Simulation summary

HSE06@PBE run on barium iodide (BaI2) (Pnma, #62) finished: theoretical smallest valence-to-conduction band gap at the same k-point = 4.108 eV
DFT (PBE) run on 1T-SnSe2 (P-3m1) finished: theoretical smallest valence-to-conduction band gap at the same k-point = 0.800 eV; vs experiment: smallest direct gap = 1.62 eV (CdI2 type, single crystal, 300 K, forbidden direct transitions, optical absorption edge)
r2SCANh run on TiZr2O6 (Immm, #71) finished: theoretical smallest valence-to-conduction band gap at the same k-point = 2.997 eV
GW (G0W0@PBE) run on BeZnO2 (P3m1, #156), +1.5% biaxial strain in (0001), no Poisson relaxation finished: theoretical smallest valence-to-conduction band gap at the same k-point = 4.032 eV
DFT (PBE) run on magnesium germanium nitride (MgGeN2) (R3m, #160), ε_biax = -0.75% in the (0001) plane (remark: doubtful: the gap is so narrow that the bands may be crossed or inverted) finished: theoretical smallest valence-to-conduction band gap at the same k-point = 0.087 eV; vs experiment: MgGeN2 (Pna21): band gap = 4.28 eV (film, optical transmittance)
HSE06@PBE run on lithium fluoride (LiF), ε = +1.5% along [001], all other strain components zero finished: theoretical smallest valence-to-conduction band gap at the same k-point = 11.25 eV; vs experiment: unstrained LiF (Fm-3m): band gap = 13.7 eV (single crystal, direct)
PBE0@PBE run on gallium arsenide (GaAs), ε = -1.5% along [110], all other strain components zero finished: theoretical smallest valence-to-conduction band gap at the same k-point = 1.967 eV; vs experiment: unstrained GaAs (F-43m): band gap = 1.42 eV (300 K, bulk)
GW (G0W0@PBE) run on B1 magnesium selenide, under +1.8% shear between [110] and [001] finished: theoretical smallest valence-to-conduction band gap at the same k-point = 3.787 eV; vs experiment: unstrained MgSe (zinc blende, F-43m): band gap = 4.05 eV (300 K)